DFT-PBEsol predicts that O3-NaRhO2 (R-3m, #166) (+3% biaxial strain in the (0001) plane, other dimensions held) has a static permittivity of 11.7.
DFT-PBEsol predicts that hexagonal niobium carbide (NbC) (P-6m2, #187) has a volume of 11.3 Å³/atom. Experimentally, NbC (Fm-3m) has a volume of 11.16 Å³/atom (diffraction).
DFT-PBEsol gives β-MoB2 (R-3m) a density of states within about 0.2 eV of the Fermi level of 0.306 states/eV per atom, a Drude plasma energy (mean over directions) of 6.278 eV, a Drude plasma energy (in the basal plane) of 5.575 eV, a Drude plasma energy (along c) of 7.490 eV, a resistivity times mean free path, ρλ (mean over directions) of 8.555 10⁻¹⁶ Ω m² and a resistivity times mean free path, ρλ (in the basal plane) of 10.02 10⁻¹⁶ Ω m².
r2SCAN+rVV10, from the optical spectrum predicts that orthorhombic silver(II) oxide (AgO) (Cccm, #66) has a plasma energy of the free electrons of 3.29 eV.
r2SCAN+U gives orthorhombic Cr3Ge5O16 (Imm2, #44) a density of 5.72 g/cm³, an energy above competing phases of 23 meV/atom and a states at Fermi level of 0.03 per eV per atom.
GW (G0W0 from PBEsol) gives hexagonal zinc sulfide (+1.5% biaxial strain in the (0001) plane) a calculated smallest direct gap of 3.354 eV. Measurements on unstrained ZnS (2H, P63mc) find a band gap of 3.91 eV (2 K, gap at Gamma).
DFT-PBE predicts that orthorhombic NaGd2CuS4 (Cmcm, #63) has a net moment of 0.00 μB/atom.
DFT-r2SCAN predicts that monoclinic LuPaPt2 (P2_1/m, #11) has a volume of 21.5 Å³/atom.
r2SCAN+U predicts that triclinic Na2Li3Fe5O10 (P-1, #2) (remark: the magnetic order is undecided) has a largest atomic moment of 4.01 μB, a magnetisation of 1.34 T and a lead of parallel spins over the best other order of -14 meV per magnetic atom.
DFT-PBEsol gives Ti2InGe (P63/mmc) an energy of formation of -0.27 eV/atom.
RPBE predicts that cubic antiperovskite Ca3NSb (-0.8% uniaxial strain along [001]) has a mean electron mass of 0.18 m_e.
r2SCAN+rVV10 gives monoclinic CuBr2Cl5 (P2_1/m, #11) an energy of formation of -0.31 eV/atom.
r2SCAN+rVV10 gives rhombohedral La3NbS6 (R-3c, #167) (no spin) a density of 5.22 g/cm³, a cohesive energy of 5.87 eV/atom and a states at Fermi level of 0.526 per eV per atom.
DFT-PBEsol predicts that tetragonal WVGeSi3 (P4mm, #99) has a phonon-limited resistivity at 300 K of 18.2 μΩ cm.
PET-MAD-S 1.6 (machine-learned potential) predicts that NiAs-type PtSn (P63/mmc) has a lowest optical phonon at the zone centre (negative if imaginary) of 80.89 cm⁻¹.
r2SCAN+rVV10 predicts that rhombohedral LaInS2 (R-3m, #166) has a density of 4.62 g/cm³, an energy above competing phases of 144 meV/atom and a cohesive energy of 4.86 eV/atom.
r2SCAN+rVV10 gives double perovskite Ca2TiSiO6 a net moment of 0.00 μB/atom.
r2SCAN+rVV10 predicts that trigonal Pt4Se3Cl2 (P-3m1, #164) has a density of 9.93 g/cm³, an energy above competing phases of 37 meV/atom, a cohesive energy of 4.34 eV/atom and a states at Fermi level of 0.13 per eV per atom.
DFT-PBEsol predicts that trigonal Al2BAs3 (P3m1, #156) (+2.4% shear strain between [1-100] and [0001]) has an energy relative to the unstrained cell of 1.401 meV/atom and a shear stress of 0.933 GPa.
DFT-r2SCAN gives double perovskite Ca2InOsO6 a calculated least direct gap of 1.24 eV.
DFT-r2SCAN gives rhombohedral K3(BH4)(B12H12) (R3, #146) a density of 1.40 g/cm³, an energy above competing phases of 8 meV/atom and a cohesive energy of 4.17 eV/atom.
r2SCAN+D4 predicts that monoclinic As3PTe2S3 (P2_1/m, #11) has a volume of 28.6 Å³/atom.
r2SCAN+D4 predicts that trigonal As3O3Br3 (P-31m, #162) has a density of 3.57 g/cm³ and an energy above competing phases of 75 meV/atom.
DFT-PBEsol predicts that Mg3Sb2 (P-3m1) (+1.5% biaxial strain in the (0001) plane) has an energy relative to the unstrained cell of 3.515 meV/atom and a mean in-plane stress, positive in tension of 1.426 GPa.
optB86b-vdW predicts that trigonal BaAg2S2 (P-3m1, #164) has a density of 5.88 g/cm³ and an energy above competing phases of 15 meV/atom.
DFT-PBE predicts that tetragonal Sc5Ni2Si (I4/mcm, #140) (no spin) has an energy of formation of -0.49 eV/atom.
DFT-r2SCAN gives the (101) facet of tetragonal RhInSn (I4/mmm, #139) (another cut) a surface energy of 0.92 J/m2.
DFT-PBE predicts that a (010)-cut slab of ordered Zr0.5Ti0.5Si (about 14 Å thick (on the ordered crystal's own axes)) has a density of states within about 0.2 eV of the Fermi level of 0.566 states/eV per atom.
PBE+D3 predicts that B1 magnesium oxide (+1.6% uniaxial strain along [001]) has a mean electron mass of 0.35 m_e.
PBE+D3 predicts that a neutral C vacancy (site 4 of 8) in rhombohedral SiC4 (R3m, #160) (40-atom cell, Si-rich) (remark: doubtful: it includes the strain energy of another functional's geometry) has a defect formation energy of 5.20 eV.
PBE+D3(BJ) predicts that a sheet of VSnSe4 (P2/m) (2 layers) has a cleavage energy of 0.48 J/m2.
DFT-r2SCAN gives monoclinic calcium peroxide (CaO2) (C2/c, #15) a density of 3.24 g/cm³, an energy above competing phases of -5 meV/atom and a cohesive energy of 4.75 eV/atom. As measured, CaO2 (I4/mmm) has a density of 3.23 g/cm³.